| Compound | Space group | Case | Functional | V/N [Å³/atom] | observed |
|---|---|---|---|---|---|
| Y₃GaN | Pm-3m | - | HSE06 | 21.2 | - |
| thortveitite (scandium pyrosilicate) | C2/m | - | MACE-MPA-0 (machine-learned potential) | 11.9 | volume = 11.47 Å³/atom (diffraction) |
| Ti₄Mo₃ | Cm | ε_biax = +1% in the (010) plane | PBEsol | 15.9 | - |
| Sn₄GeTe₄Se | R3m | - | HSE06+D3 | 28.9 | - |
| CaRu₂Ga₃ | P6/mmm | - | LDA | 16.7 | - |
| Pb₂Zn₂SSe₃ | R3m | - | HSE06 | 29.0 | - |
| Rh2Al8Ge | C2/m | - | r2SCAN | 15.5 | - |
| C3H4I2O2 | P21/c | at 1.5 GPa | r2SCAN+D3(BJ)-ATM | 14.7 | C3H4I2O2 (P21/c) at ambient pressure: volume = 16.35 Å³/atom (130 K, diffraction) |
| carborundum | P-4m2 | - | GFN1-xTB (tight binding) | 11.3 | SiC (R3m): volume = 10.33 Å³/atom (diffraction) |
| Ti3Cu2 | I4/mmm | at 8 GPa | HSE03 | 14.1 | - |
| In₄ClF₃ | R3 | - | r2SCAN+rVV10 | 22.9 | - |
| SrCO3 | Ama2 | - | r2SCAN | 14.1 | SrCO3 (Pnma): volume = 12.95 Å³/atom (diffraction) |
| W5Re2O22 | P-1 | - | r2SCAN+U+rVV10 | 13.5 | - |
| In₂GeSe₂ | R3m | - | r2SCAN+rVV10 | 29.1 | - |
| Ta2Li | P21/m | at 20 GPa | HSE06 | 14.9 | - |
| Sr5Ti2N6 | P-1 | - | r2SCAN | 17.5 | - |
| Cu5Ag5Sn2 | Pmmm | - | SevenNet-0 (machine-learned potential) | 16.4 | - |
| RbK₂Ag₃C₆ | C2/m | - | AM05 | 25.4 | - |
| Li₂Cu₂O₃ | C2 | - | r2SCAN | 9.2 | - |
| Cu2HgSiSe2S2 | C2 | - | r2SCAN | 20.7 | - |
| C₁₂H₁₀P₂Te₂ | P1 | at a pressure of 4 GPa | rVV10 | 11.0 | - |
| K₈Al₂O₇ | P2₁/c | - | r2SCAN | 17.6 | - |
| NbWSiC3 | P3m1 | -1.6% biaxial strain in the (10-10) plane | PET-OMat-S (machine-learned potential) | 12.4 | - |
| HoInS₂ | R-3m | - | r2SCAN+rVV10 | 24.9 | - |